Within DFT-r2SCAN, a neutral Pt vacancy in PtAu (P-3m1) (Pt-rich) is found to have a defect formation energy (no ionic relaxation) of 1.15 eV.

Within r²SCAN+U, La2O5Zn2 (Pnma, no. 62) is found to have a bulk elastic modulus of 124 GPa.

Within PET-OMat-S (machine-learned potential), LaAgSb2 (P4/nmm) is found to have a lowest ω_opt(Γ) (< 0 if imaginary) of 43.55 cm⁻¹.

Within DFT-r2SCAN, the (101) surface of CGa2Mn6 (P4/mmm, no. 123) (MnGa termination above 2 Mn) is found to have a workfunction of 4.00 eV.

Within r²SCAN+rVV10, PdSe4Te (C2/m, no. 12) is found to have an atomic volume of 24.2 Å³ per atom.

The (10-10) surface of Ga3PdSc2 (P6_3/mmc, no. 194) (13.7 Å thick film) was studied in DFT (LDA) (remark: doubtful: it includes the strain energy of another functional's geometry), where its surface energy per unit area equals 1.52 J m-2.

K3Mg2Se6U (C2/m, no. 12) was studied in r²SCAN+rVV10 shifted to the HSE06 gap, where its RI (λ = 589 nm, ⊥ ab plane) equals 2.38, its refractive index at 589 nm for light polarized at 45° to a equals 2.63 and its index of refraction at 45° to the b-axis for a wavelength of 589 nm equals 2.63.

In the lab, MnSi (P213) shows an ordered moment of 0.4 μB (cubic B20, for Mn, 0 K) and a saturation magnetisation of 0.205 T (B20, bulk). Within DFT-r2SCAN, B20 MnSi (P213) is found to have a maximum magnetic moment on an individual atom of 2.19 Bohr magnetons, a magnetization of 1.00 T, an absolute spin polarisation at the Fermi level of 65 % and an energy by which FM order is favored over the best competing order of 59 meV per magnetic atom.

EuNi2O8V2 (R-3, no. 148) was studied in r²SCAN+U, where its formation enthalpy equals -2.25 eV atom⁻¹.

Within r²SCAN+rVV10, TaNi2 (112)/GeS (100) is found to have a minimum distance across the interface d_min of 2.16 angstrom and an interface dipole of -0.41 eV.

C5H3AgN6 (P21/c) was studied in r²SCAN+rVV10, where its m*h,b equals 1.7 m_e, its valence-band hole effective mass at an angle of 5° to the reciprocal axis c* equals 2.4 m_e and its effective hole mass along a direction 5° from the a axis equals 5.2 m_e.

Within r²SCAN+rVV10 with HSE06 band edges, interstitial N (N_i) in h-BN (P6_3/mmc, no. 194) is found to have a no. of unpaired electrons for defect charge +1 of 2, a no. of unpaired electrons for defect charge 0 of 1, a no. of unpaired electrons for defect charge -1 of 0.00 and a no. of unpaired electrons for defect charge -3 of 0.00.

Hf2PdSb3 (P-4m2, no. 115) was studied in DFT-r2SCAN, where its electron-phonon resistivity at 300 K equals 42.0 μΩ cm.

Au2CaInS4 (I-42m, no. 121) was studied in r²SCAN+D3(BJ), where its electronic DOS in a window of about ±0.2 eV centered on the Fermi energy equals 0.128 states/eV per atom.

Within DFT-r2SCAN, Fe5La2Si4 (Fmmm, no. 69) is found to have a bare plasma frequency ωpl of 1.74 eV, an rms electron group velocity at EF of 2.58 ×10⁵ m/s, a ρλ of 45.8 ×10⁻¹⁶ Ω m², a minimum plasma frequency of 1.58 eV, a ħω_p (max) of 2.01 eV and a ρλ product along the best axis of 33.5 ×10⁻¹⁶ Ω m².

Within DFT-r2SCAN, Mo4NbTa2W2 (C2/m, no. 12) is found to have a theoretical Eg^SOC of 0.00 eV.

As2Co2EuO8 (R-3, no. 148) was studied in r²SCAN+U, where its shear modulus μ equals 41.9 GPa, its tensile modulus equals 106 GPa, its Poisson's ratio equals 0.27, its density ρ equals 5.75 g/cc, its bulk modulus B equals 65.2 GPa and its universal anisotropy index (5G_V/GR + KV/KR − 6) equals 0.88.

B2O5Th (C2/c, no. 15) was studied in DFT-r2SCAN, where its elastic modulus c11 equals 221 GPa, its elastic modulus c12 equals 42.3 GPa, its elastic modulus c13 equals 82.7 GPa, its elastic modulus c22 equals 224 GPa, its elastic modulus c23 equals 7.5 GPa and its elastic modulus c33 equals 88.1 GPa.

Within r²SCAN+U, Fe4La3O12Y (Pm, no. 6) (300 K) is found to have a lattice contribution to the thermal conductivity along a within one grain of size 100 nm of 3.0 W/(m·K), a single-grain lattice thermal conductivity κl (b axis, 100 nm grain) of 3.0 W/(m·K) and a phonon thermal conductivity in the c direction inside one 100 nm grain of 2.7 W/(m·K).

Ba4GaNb3O12 (Im-3m) was studied in DFT-r2SCAN, where its elastic modulus c11 equals 280 GPa, its elastic modulus c12 equals 122 GPa and its elastic modulus c44 equals 98.7 GPa.

Fe3Pt4Ru (I4/mmm, no. 139) was studied in MACE-MPA-0 (machine-learned potential) (remark: not the ground state), where its bulk elastic modulus equals 235 GPa.

Within DFT-r2SCAN, Ba2Zn5Si (Cmcm) is found to have an unscreened plasma energy of the conduction electrons of 2.39 eV, a lowest bare plasma energy over all polarisations of 2.10 eV, a lowest plasmon frequency of 10.57 eV, a plasmonic quality factor −ε1/ε2 at 633 nm of 0.50, a solar energy absorption of an opaque layer of 40 % and a fraction of daylight transmitted by a 10-nm-thick film of 31 %.

Within GW (G0W0 from r²SCAN), ZnInAsTe (R3m) is found to have a theoretical band-gap energy of 1.12 eV.

Within DFT-r2SCAN, Cu4GeP10 (R3m) is found to have a bulk-to-shear modulus ratio of 1.02, a speed of longitudinal sound waves of 5.78 km/s, a transverse acoustic velocity of 3.77 km/s, a mean sound velocity vm of 4.13 km/s, a T_Debye of 469 K and an amorphous limit of the lattice thermal conductivity of 1.1 W/(m·K).